Computed values

Indium replacing hafnium paired with strontium replacing hafnium in monoclinic hafnium oxide [#14] was studied in HSE06 hybrid DFT (remark: the host may rearrange around In_Hf–Sr_Hf(+2)), where its metastable (+/2+) double donor level above the valence band equals 0.44 eV and its metastable (+/2+) double donor level below the conduction band equals 5.25 eV.
Within r2SCAN meta-GGA, HfTiInC [#187] is found to have a Hf 5d electron count per atom (filled states) of 3.0, a Ti 3d electron count per atom (filled states) of 2.8, an occupied Ti 3d band center relative to the Fermi level of -2.15 eV, an In 5s electron count per atom (filled states) of 1.2, an occupied In 5s band center relative to the Fermi level of -5.40 eV and an In 5p electron count per atom (filled states) of 2.3.
a MgCu₂/c-BN(110) Schottky junction was studied in r2SCAN with HSE06 band edges (remark: this method failed its lab check), where its E_c − E_F at the interface equals 1.98 eV and its E_F − E_v at the interface equals 3.80 eV.
Ag4IBr3 [I-42m] was studied in HSE06 hybrid DFT, where its calculated min. direct gap equals 2.39 eV, its calculated band-gap energy (incl. SOC) equals 2.24 eV and its calculated minimum vertical band gap in the presence of SOC equals 2.24 eV. Experiment gives AgBr0.75I0.25 (alloy, Fm-3m) a band gap of 2.45 eV (4.2 K, analysis of the indirect optical absorption edge).
Within r2SCAN meta-GGA, Hf2Al3C4 [P63/mmc] is found to have an ε″ (interband, 0.5 eV) of 0.00, an ε″ (interband, 0.75 eV) of 0.00, an ε″ (interband, 1 eV) of 0.01, an ε″ (interband, 1.25 eV) of 0.08, an ε″ (interband, 1.5 eV) of 0.58 and an ε″ (interband, 2 eV) of 5.6.
Within r2SCAN+rVV10, the (010) surface of Ba2VS4 [P21/m] (ending in half a plane of S over Ba2VS2 and 2 S) is found to have an azimuthally averaged tensile surface stress of 0.2 N/m.
Within r2SCAN meta-GGA, ScTa2C3 [Immm] is found to have a bulk modulus of 282 GPa.
Within r2SCAN meta-GGA, sodium indium tungstate [#13] (at T = 300 K) is found to have a median velocity of phonons carrying heat along the best-conducting direction of 1.7 km/s and a median heat-carrier lifetime in the most thermally conductive direction of 7.9 ps.